Computed values

Q: What does r²SCAN give for Y2Cu2Pb (P4/mbm)?
A: The bulk modulus is 75 GPa.

Task: estimate the PBEsol+SOC result for Co₂FeSi (Fm-3m).
Answer: net magnetic moment 1.29 μB per atom
When it is measured, the saturation moment per atom is 1.5 μB (Heusler L2_1, low temperature magnetometry).

Q: What does r²SCAN give for GdYCu₂O₂S₂ (P4mm)?
A: The energy above hull is 27 meV/atom, the cohesive energy is 5.66 eV/atom and the density is 6.37 g/cm³.

Task: estimate the PBEsol result for ordered YSc₀.₅Al₀.₅N₂ (Cmmm).
Answer: transverse speed of sound in a polycrystal 4.849 km/s and elastic Debye temperature 690.4 K

Task: estimate the HSE06 result for BaAgZn₂ (R-3m) (remark: doubtful: it includes the strain energy of another functional's geometry).
Answer: formation energy -0.19 eV per atom

Q: What does optB86b-vdW give for TlBiTe₂ (R-3m)?
A: The volume is 34.9 Å³ per atom.

Q: What does r2SCAN, with independent particles give for NaSrZn₂GaSi (Fmmm)?
A: The film's extinction coefficient k at 248 nm is 2.12 and the film's refractive index n at 248 nm is 1.34.

Task: estimate the r²SCAN result for Ca₈AuSn₂ (C2/m).
Answer: calculated band gap with spin-orbit coupling 0.00 eV

Q: What does r²SCAN give for MgCd2S3 (Cmc21)?
A: The bulk modulus is 60 GPa.

Q: What does r2SCAN+U give for CaCrF₅ (C2/c)?
A: The nearest neighbours (Cr–F) is 1.88 Å and the nearest neighbours (Ca–F) is 2.20 Å.

Q: What does HSE06 give for YbCoO₃ (Pnma)?
A: The calculated band gap is 3.14 eV.

Q: What does PET-OMat-S (machine-learned potential) give for MnRh₅Ga₆ (Immm)?
A: The volume is 13.7 Å³ per atom.

Q: What does r2SCAN with HSE06 band edges give for F on O's site in CaZrV2O8 (I-4m2) (site 8i at 0.32 0 0.06, in the growth that favours it most) (remark: further charges may be stable)?
A: The formation energy with Fermi level in mid gap is -0.11 eV.

Task: estimate the r2SCAN shifted to the HSE06 gap result for ZnGeN₂ (P2₁/c).
Answer: onset of direct absorption at 1 per μm 3.08 eV, calculated onset above band gap 0.05 eV, onset of direct absorption at 10 per μm 4.18 eV, direct absorption at 589 nm 0.00 per μm and efficiency of an ideal solar cell 0.5 μm thick by direct absorption 3.7 %

Task: estimate the r²SCAN result for Li₂CuAlO₄ (P2/m).
Answer: bulk modulus 145 GPa

Q: What does r2SCAN+rVV10 give for B₆N₆H₁₀ (C2/c)?
A: The distance to the next valence band is 0.31 eV.